First-principles data

amorphous Hf44Si35Al21 oxide by r2SCAN+rVV10 (remark: a learned potential made the glass) => harmonic heat capacity (100 K) 0.149 J/(g K), harmonic heat capacity (150 K) 0.230 J/(g K), harmonic heat capacity (200 K) 0.297 J/(g K), harmonic heat capacity (250 K) 0.351 J/(g K), harmonic heat capacity (300 K) 0.393 J/(g K), harmonic heat capacity (400 K) 0.453 J/(g K)
Cu₄InLa [No. 216] by WC => lowest optical phonon at the zone centre (negative if imaginary) 102.5 cm⁻¹
Ag₃GeTe₄ [No. 121] by r2SCAN+rVV10 => interband ε2 (0.5 eV) 15, interband ε2 (0.75 eV) 11, interband ε2 (1 eV) 4.8, interband ε2 (1.25 eV) 4.7, interband ε2 (1.5 eV) 6.4, interband ε2 (2 eV) 4.6
Ge₂Nb₂W [No. 127] by DFT-LDA => density of states within about 0.4 eV of the Fermi level 0.615 states/eV per atom
Br₄Cl₂MoTl₂ [No. 12] by r2SCAN+U+rVV10 => electron mass (at 19° from a) 0.81 m_e, electron mass (at 19° from the normal to the ab plane) 1.2 m_e
HoPaS₄ [No. 10] by r2SCAN+rVV10 shifted to the HSE06 gap => refractive index at long wavelengths 2.45, electronic permittivity 6.01, refractive index at 589 nm 2.65, birefringence at long wavelengths 0.292, birefringence at 589 nm 0.353, onset of direct absorption at 1 per μm 2.72 eV
MoS₄W [No. 35], point defect Re_Mo by r2SCAN+rVV10 with HSE06 band edges => unpaired electrons (charge +1) 0.00, unpaired electrons (charge 0) 1
K₆O₇Si₂ [No. 14], point defect V_Si by HSE06 hybrid DFT => transition level below conduction band (+2/+1) 4.94 eV, transition level above valence band (+1/0) 1.19 eV, transition level below conduction band (+1/0) 4.06 eV, transition level above valence band (0/-1) 3.32 eV, transition level below conduction band (0/-1) 1.94 eV
LaO₆SbTi [No. 149] by r2SCAN meta-GGA => energy above hull 8 meV/atom, cohesive energy 5.98 eV/atom, density 5.48 g/cm³, formation energy with spin-orbit coupling -2.838 eV/atom
Bi₂STe₂ [No. 11] by r2SCAN+rVV10 shifted to the HSE06 gap => refractive index at 589 nm (along a) 3.19, refractive index at 589 nm (along b) 4.63, refractive index at 589 nm (perpendicular to the ab plane) 5.25
greenockite (CdS), -0.5% uniaxial strain along [1-100] by PBEsol0 => calculated band gap 2.46 eV [lab value: unstrained CdS (P63mc): band gap = 2.42 eV (bulk)]
Sc3Hf2TiN6 [C2/m] by r2SCAN meta-GGA => daylight through a 10 nm film 83 %, width of hyperbolic range 0.00 eV, mean interband ε2 from 800 to 2500 nm 19
Dy₇Ir₂Te₂ [No. 44] by r2SCAN meta-GGA => absorption of a small sphere in water (400 to 700 nm) 18 μm²/μm³, absorption of a small sphere in water (700 to 1350 nm) 6.4 μm²/μm³
Co [No. 229] by r2SCAN meta-GGA => net moment 1.92 μB per atom [lab value: saturation moment per atom = 1.41 μB (bcc)]
MoO₈Pa₂Pb [No. 65] by r2SCAN shifted to the HSE06 gap => calculated onset above band gap 0.11 eV, onset of direct absorption at 10 per μm 3.04 eV, direct absorption at 589 nm 0.51 per μm, efficiency of an ideal solar cell 0.5 μm thick by direct absorption 9.8 %
Rh₃Sn₄Sr₂ [No. 69] by r2SCAN meta-GGA => reflectance (450 nm) 53 %, reflectance (550 nm) 55 %, reflectance (633 nm) 56 %, reflectance (650 nm) 55 %
monoclinic Y2O3 [C2/m], Zr on Y's site, site 4i at 0.47 0 0.19 by r2SCAN with HSE06 band edges (remark: further charges may be stable) => emission width at 300 K (hole capture at charge 0) 0.68 eV
Ti3La on amorphous HfO2 by r2SCAN meta-GGA (remark: a learned potential made the glass) => work function of the parted electrode 2.83 eV, unrelaxed work of separation 3.09 J/m²
α-O₆P₂Zn by r2SCAN meta-GGA => volume 11.4 Å³ per atom [lab value: volume = 11.31 Å³/atom (diffraction)]
HfMnSi [No. 129] by r2SCAN meta-GGA => electrons per atom (filled shells, Hf 5d) 3.2, band centre from the Fermi level (filled shells, Hf 5d) -2.32 eV, electrons per atom (filled shells, Mn 3d) 5.9, band centre from the Fermi level (filled shells, Mn 3d) -2.13 eV, electrons per atom (filled shells, Si 3p) 3.2, band centre from the Fermi level (filled shells, Si 3p) -3.38 eV
KPt₂Sb₂Th [No. 164] by r2SCAN+rVV10 => states at Fermi level with spin-orbit coupling 0.32 per eV per atom
AcClTl [No. 166] by r2SCAN shifted to the HSE06 gap + SOC => refractive index at long wavelengths 3.79, electronic permittivity 14.4, refractive index at 589 nm 3.96, birefringence at long wavelengths 0.682, birefringence at 589 nm 0.277, onset of direct absorption at 1 per μm 0.89 eV
Ir₃Si₂ [No. 164] by r2SCAN meta-GGA => elastic constant (C11) 445 GPa, elastic constant (C12) 198 GPa, elastic constant (C13) 211 GPa, elastic constant (C33) 296 GPa, elastic constant (C44) 150 GPa, elastic constant (C14) -38.0 GPa
Cmcm TiSi2(021) on Pnma Sb2Se3(101) by r2SCAN+rVV10 => shortest distance across 2.27 Å, interface dipole 0.03 eV